Q: What does r²SCAN give for tetragonal Ga5P4As in No. 119?
A: The lowest optical phonon at the zone centre (negative if imaginary) is 69.96 cm⁻¹, the mean linear thermal expansion coefficient at 300 K is 4.836 10⁻⁶/K, the mean Grüneisen parameter at 300 K is 0.695, the heat capacity at constant pressure at 300 K is 220.8 J/(mol K) and the entropy at 298.15 K is 274.3 J/(mol K).

Q: What does PET-OMAD-S (machine-learned potential) give for orthorhombic Ga2Ru in No. 70?
A: The lowest optical phonon at the zone centre (negative if imaginary) is 73.08 cm⁻¹, the mean linear thermal expansion coefficient at 300 K is 11.52 10⁻⁶/K, the mean Grüneisen parameter at 300 K is 1.996, the heat capacity at constant pressure at 300 K is 71.70 J/(mol K) and the entropy at 298.15 K is 93.84 J/(mol K).
In the lab, it shows a heat capacity of 72.15 J/(mol K) (polycrystal, 300 K, laser flash).

Q: What does r²SCAN give for trigonal Cd2MgO3 in No. 164?
A: The lowest optical phonon at the zone centre (negative if imaginary) is 98.10 cm⁻¹, the mean linear thermal expansion coefficient at 300 K is 11.54 10⁻⁶/K, the thermal expansion coefficient across the c axis at 300 K is 12.15 10⁻⁶/K, the thermal expansion coefficient along the c axis at 300 K is 10.32 10⁻⁶/K, the mean Grüneisen parameter at 300 K is 1.779 and the heat capacity at constant pressure at 300 K is 129.48 J/(mol K).

Q: What does r²SCAN give for orthorhombic BiAlO4 in No. 65?
A: The lowest optical phonon at the zone centre (negative if imaginary) is 124.6 cm⁻¹, the mean linear thermal expansion coefficient at 300 K is 4.691 10⁻⁶/K, the mean Grüneisen parameter at 300 K is 1.000, the heat capacity at constant pressure at 300 K is 110.34 J/(mol K) and the entropy at 298.15 K is 101.82 J/(mol K).

Q: What does PBEsol give for orthorhombic Al2Se3 (aluminum selenide) in No. 44?
A: The lowest optical phonon at the zone centre (negative if imaginary) is 50.75 cm⁻¹, the mean linear thermal expansion coefficient at 300 K is 8.695 10⁻⁶/K, the mean Grüneisen parameter at 300 K is 0.531, the heat capacity at constant pressure at 300 K is 112.95 J/(mol K) and the entropy at 298.15 K is 162.00 J/(mol K).
In the lab, Al2Se3 (hexagonal) shows a standard entropy of 154.8 J/(mol K) (298 K). In the lab, Al2Se3 (monoclinic, Cc) shows a heat capacity of 118 J/(mol K) (298.15 K).

Q: What does PET-OMAD-S (machine-learned potential) give for BaGaSb in P3m1?
A: The lowest optical phonon at the zone centre (negative if imaginary) is 95.36 cm⁻¹, the mean linear thermal expansion coefficient at 300 K is 16.94 10⁻⁶/K, the mean Grüneisen parameter at 300 K is 1.364, the heat capacity at constant pressure at 300 K is 74.73 J/(mol K) and the entropy at 298.15 K is 138.48 J/(mol K).

Q: What does PET-OMAD-S (machine-learned potential) give for tetragonal SnMgP2 in No. 122?
A: The lowest optical phonon at the zone centre (negative if imaginary) is 83.42 cm⁻¹, the mean linear thermal expansion coefficient at 300 K is 3.894 10⁻⁶/K, the mean Grüneisen parameter at 300 K is 0.459, the heat capacity at constant pressure at 300 K is 88.92 J/(mol K) and the entropy at 298.15 K is 114.92 J/(mol K).

Task: estimate the r²SCAN result for cubic AlSc2Mg in No. 225.
Answer: lowest optical phonon at the zone centre (negative if imaginary) 217.8 cm⁻¹, mean linear thermal expansion coefficient at 300 K 11.75 10⁻⁶/K, mean Grüneisen parameter at 300 K 1.294, heat capacity at constant pressure at 300 K 94.32 J/(mol K) and entropy at 298.15 K 113.40 J/(mol K)

Task: estimate the PBEsol result for MgP2 in I4122.
Answer: lowest optical phonon at the zone centre (negative if imaginary) 122.5 cm⁻¹, mean linear thermal expansion coefficient at 300 K 3.816 10⁻⁶/K, mean Grüneisen parameter at 300 K 0.320, heat capacity at constant pressure at 300 K 64.65 J/(mol K) and entropy at 298.15 K 75.69 J/(mol K)

Task: estimate the PET-OMAD-S (machine-learned potential) result for cubic SrMg3 in No. 225.
Answer: lowest optical phonon at the zone centre (negative if imaginary) 152.5 cm⁻¹, mean linear thermal expansion coefficient at 300 K 28.64 10⁻⁶/K, mean Grüneisen parameter at 300 K 1.624, heat capacity at constant pressure at 300 K 99.64 J/(mol K) and entropy at 298.15 K 151.32 J/(mol K)

Q: What does PBEsol give for tetragonal TlCaN in No. 129?
A: The lowest optical phonon at the zone centre (negative if imaginary) is 77.08 cm⁻¹, the mean linear thermal expansion coefficient at 300 K is 16.23 10⁻⁶/K, the mean Grüneisen parameter at 300 K is 1.613, the heat capacity at constant pressure at 300 K is 69.27 J/(mol K) and the entropy at 298.15 K is 97.98 J/(mol K).

Q: What does r²SCAN give for tetragonal Sr2OTe in No. 129?
A: The lowest optical phonon at the zone centre (negative if imaginary) is 49.28 cm⁻¹, the mean linear thermal expansion coefficient at 300 K is 12.99 10⁻⁶/K, the thermal expansion coefficient across the c axis at 300 K is 13.10 10⁻⁶/K, the thermal expansion coefficient along the c axis at 300 K is 12.78 10⁻⁶/K, the mean Grüneisen parameter at 300 K is 1.296 and the heat capacity at constant pressure at 300 K is 94.52 J/(mol K).